Simulation summary

Li5Ir2Ga3 in R-3m / DFT (r2SCAN) / V/N 13.5 A^3/atom
hcp Y in P63/mmc / DFT (PBE) / V/N 32.7 A^3/atom [expt.: volume 33.79 Å³/atom (diffraction)]